## lutetium indium fluoride (LuInF6) (No. 148)
r²SCAN+rVV10 results
m_e*: 0.59 m₀

## indium phosphide (InP), 8 GPa
PBEsol results
m_e*: 0.08 m₀
observed: InP (F-43m) at ambient pressure: electron mass 0.077 m_e (conductivity)

## zinc-blende GaP (F-43m)
LDA results
m_e*: 0.31 m₀
observed: electron mass 0.35 m_e (298 K)

## B1 Ga1 P2 (No. 160)
LDA results
m_e*: 0.31 m₀

## zinc-blende CdSe
rSCAN results
m_e*: 0.09 m₀
observed: CdSe (F-43m): electron mass 0.119 m_e (film, doped, 10.5 nm, 4.2 K, cyclotron resonance)

## ordered AlP0.5As0.5 (No. 156)
r2SCAN results
m_e*: 0.32 m₀

## Al1 Ga2 P2 Sb1 (No. 119)
revTPSS results
m_e*: 0.12 m₀

## Al2AsSb (P-4m2)
PBEsol results
m_e*: 0.13 m₀